Calculated properties

PuZn2 intermetallic (space group Fd-3m) was studied in HSE, where its atomic volume equals 19.6 Å^3/atom. In experiments on PuZn2 (Fd-3m), the volume is 19.47 Å³/atom (diffraction).
Within r²SCAN, RhIrSi (rhodium iridium silicide) (space group F-43m) is found to have a stiffness coefficient c11 of 451 GPa, a stiffness coefficient c12 of 150 GPa and a stiffness coefficient c44 of 27.9 GPa.
FeCo intermetallic (space group Amm2) was studied in r²SCAN, where its mean Fe Bader volume equals 11.1 Å³ and its mean Co Bader volume equals 11.7 Å³.
Within BEEF-vdW, antifluorite dilithium sulfide (space group Fm-3m) is found to have a theoretical Eg of 3.65 eV.
Within HSE06+SOC, holes in the valence band of ordered InAs0.75P0.25 (space group P-43m) is found to have a largest ratio of power factor to scattering time at room temperature of 7.6 ×10¹⁰ W/(m K² s), a largest ratio of power factor to scattering time at 600 K of 28 ×10¹⁰ W/(m K² s) and a largest ratio of power factor to scattering time at 900 K of 57 ×10¹⁰ W/(m K² s).
Within r²SCAN, Pt6Zn5In (space group Immm) is found to have a volume-normalised absorption cross-section of a small spherical particle in water over 400–700 nm of 21 μm²/μm³ and a volume-normalised absorption cross-section of a small spherical particle in water over 700–1350 nm of 5.9 μm²/μm³.
Within r2SCAN+SOC, electrons in Ba2CaC6O6N6 (space group R-3) is found to have a Seebeck coefficient S at T = 900 K and doping concentration 1e+18 cm⁻³ of -829 uV/K, a Seebeck coefficient S at T = 900 K and doping concentration 1e+19 cm⁻³ of -630 uV/K, a Seebeck coefficient S at T = 900 K and doping concentration 1e+20 cm⁻³ of -432 uV/K and a Seebeck coefficient S at T = 900 K and doping concentration 1e+21 cm⁻³ of -233 uV/K.
Within r²SCAN, CaPdSn intermetallic (space group Pnma) is found to have a density of 6.48 g/cc, an energy above the convex hull of competing phases of -42 meV atom⁻¹, an atomisation energy per atom of 3.99 eV per atom and an electronic DOS g(EF) of 0.37 per eV per atom.